Calculated properties

crystal  symmetry  case  theory  remark  result  measured
Cs$_2$BaTe$_2$  P$\bar{3}$m1, No. 164  -  DFT-r2SCAN  -  computed least direct gap 2.56 eV  -
SrEu$_3$O$_4$  Pm$\bar{3}$m, No. 221  -  DFT-PBE  -  volume 17 Å³ per atom  -
MgSn  P4/mmm  -  DFT-PBEsol  -  density 5.12 g/cm³; states at Fermi level 0.42 per eV per atom  -
NaAu$_2$  P6/mmm, No. 191  -  DFT-PBEsol  -  density 12.40 g/cm³; mean distance to the nearest neighbour 2.767 Å; lattice constant a 4.827 Å; lattice constant c 2.767 Å; mean distance from the Na site to its 12 nearest neighbours 3.054 Å  -
O3-type NaCrO$_2$  -  -  DFT-PBE  -  largest atomic moment 2.34 μB; magnetisation 0.00 T; lead of parallel spins over the best other order -57 meV per magnetic atom  -
Bi2SiO5  Cmc21  -  DFT-r2SCAN  -  density 7.82 g/cm³; energy above competing phases 11 meV/atom; cohesive energy 4.91 eV/atom  -
KIn$_2$AlF$_6$  R3, No. 146  -  a learned potential, harmonic, on a structure that the potential relaxed and DFT didn't  -  lowest optical phonon at Γ (negative if imaginary) by a learned potential 61 cm⁻¹; highest phonon at Γ without the LO shift by a learned potential 567 cm⁻¹; lowest phonon among the waves that double the cell (negative if imaginary) by a learned potential -20 cm⁻¹; most imaginary phonon (negative, or 0 if there is none) by a learned potential -21 cm⁻¹; top of the phonon spectrum by a learned potential 638 cm⁻¹  -
Sc$_3$PbC  Pm$\bar{3}$m, No. 221  -  DFT-PBEsol  without LO-TO splitting  top optical phonon 503 cm⁻¹  -
NaSr$_3$TaO$_6$  R$\bar{3}$c, No. 167  -  DFT-r2SCAN  -  volume 15 Å³ per atom  -
Sn$_4$Sb$_3$As  Pm$\bar{3}$m, No. 221  -  AM05  doubtful: it includes the strain energy of another functional's geometry  energy of formation 0.0 eV per atom  -
KPF$_6$  P6$_3$/m, No. 176  -  DFT-r2SCAN  -  density 2.74 g/cm³; energy above competing phases 14 meV/atom; cohesive energy 4.20 eV/atom  KPF6 (phase not stated): density = 2.591 g/cm³
SrLaCoMnO$_6$  Cm, No. 8  -  r2SCAN+U  -  density 6.32 g/cm³; energy above competing phases 0 meV/atom  -
La$_3$Cu$_3$Sb$_4$  I$\bar{4}$3d, No. 220  -  PET-MAD, quasi-harmonic to first order (on a structure that the potential relaxed and DFT didn't)  -  mean linear thermal expansion at 300 K by a learned potential 14.5 10⁻⁶/K; mean linear thermal expansion from 300 to 1000 K by a learned potential 14.8 10⁻⁶/K; mean Grüneisen parameter at 300 K by a learned potential 1.68; thermal expansion along a at 300 K by a learned potential 14.5 10⁻⁶/K; thermal expansion along b at 300 K by a learned potential 14.5 10⁻⁶/K; thermal expansion along c at 300 K by a learned potential 14.5 10⁻⁶/K  -
YSeS  P4/nmm, No. 129  -  r2SCAN+rVV10  -  least plasma energy over polarisations 0.85 eV; share of sunlight that a flat surface absorbs 43 %; plasmonic quality −ε1/ε2 at 1064 nm 7.49; reflectance at 1064 nm 72 %; transmittance of daylight through a film 10 nm thick 86 %; contrast of the reflectance between polarisations at 1064 nm 73 points  -
KBe(BH$_4$)H$_2$  P2$_1$, No. 4  -  DFT-PBE  -  computed least direct gap 5.38 eV  -
W$_2$Ta  I4/mmm, No. 139  using the W$_2$Mo cell parameters  DFT-PBEsol  -  lowest optical phonon at the zone centre (negative if imaginary) 174.1 cm⁻¹; resistivity from phonons at 300 K (in the basal plane) 2.795 μΩ cm; resistivity from phonons at 300 K (along c) 3.248 μΩ cm; electron-phonon coupling constant λ 0.147; electrons' mean free path at 300 K 32.94 nm  -
HgAl$_2$O$_4$  Fd$\bar{3}$m, No. 227  -  r2SCAN+rVV10  -  volume 11 Å³ per atom  -
Sr2Pd  R-3m  -  DFT-r2SCAN  -  volume 39 Å³ per atom  -
rock-salt BaSe  Fm-3m  -  PW91  -  volume 37 Å³ per atom  volume = 35.94 Å³/atom (diffraction)
buetschliite (K$_2$Ca(CO$_3$)$_2$)  -  -  DFT-r2SCAN  -  density 2.63 g/cm³; energy above competing phases -18 meV/atom; cohesive energy 5.45 eV/atom  density = 2.61 g/cm³ (bütschliite, X-ray density)
Mg$_4$Ni$_3$AgSb$_4$  P$\bar{4}$3m, No. 215  -  PET-OMAD-S (machine-learned potential)  -  transverse speed of sound in a polycrystal 2.529 km/s; elastic Debye temperature 313.8 K  -
K5Br7  C2/m  -  r2SCAN+rVV10  -  net moment 0.0 μB per atom  -
Hg$_2$Si$_5$O$_{12}$  P$\bar{4}$, No. 81  -  DFT-PBE  -  density 1.96 g/cm³; energy above competing phases 45 meV/atom; cohesive energy 5.41 eV/atom  -
Li$_3$Ni$_4$F$_{18}$  R3, No. 146  -  r2SCAN+U  the magnetic order is undecided  net moment 0.1 μB per atom  -
Mg$_3$SbAs  P6$_3$mc, No. 186  -  HSE06+D3  -  computed least direct gap 2.41 eV; density 3.55 g/cm³  -
AcOBr  P4/nmm, No. 129  -  DFT-HSE06  -  computed least direct gap 5.35 eV  -
CsBr$_4$Cl  Cmcm, No. 63  -  r2SCAN+rVV10 with independent particles and HSE06's gap, at long wavelengths  -  long-wave birefringence by independent particles 0.720; long-wave refractive index by independent particles 2.05  -
Hf2SnN MAX phase  P63/mmc  -  DFT-r2SCAN  -  resistivity at 300 K of a square wire 8 nm wide in r2SCAN 22.2 μΩ cm  -
GdO(OH)  P2$_1$2$_1$2$_1$, No. 19  -  DFT-r2SCAN  -  largest atomic moment 6.87 μB; magnetisation 0.00 T; lead of parallel spins over the best other order -4 meV per magnetic atom  -
cinnabar (HgS)  -  -  DD-RSH-CAM with spin-orbit coupling  -  computed excess of the least direct gap over the band gap by DD-RSH-CAM 0.07 eV  -
CoB  Pnma, No. 62  compare: elements  DFT-PBE  -  volume in PBE 7.74 Å³ per atom; formation energy in PBE -0.399 eV per atom  volume = 7.86 Å³/atom (diffraction)
TiSnSe$_4$  P2/m, No. 10  freestanding sheet, 4-layer slab  DFT-PBE  doubtful: it includes the strain energy of another functional's geometry  cleavage energy 0.0 J/m²  -